First-principles data

W4Mo (I4/m) by DFT-r2SCAN → volume 15.8 Å³ per atom
Cr₆AlSi (P4/mmm) by r2SCAN+rVV10 (remark: doubtful) → volume 12.6 Å³ per atom
Be₂Hf (P6/mmm), +2.25% [11-20] uniaxial strain by DFT-r2SCAN → volume 13.2 Å³ per atom
Ta₂WVS₈ (Pmm2) by HSE06+D3(BJ) → volume 17.6 Å³ per atom
KO3Cl phase II (R3m) by DFT-PBEsol → volume 16.2 Å³ per atom; vs experimental value: KO3Cl (P21/m): volume 17.05 Å³/atom (diffraction)
GeSi2 (P-3m1), -2.4% biaxial strain in the (0001) plane by DFT-r2SCAN → volume 20.1 Å³ per atom
Ca₃P (P2₁/m) by r2SCAN+rVV10 → volume 32.8 Å³ per atom
CoPd₂Pt₄ (R3m) by DFT-PBEsol → volume 14.3 Å³ per atom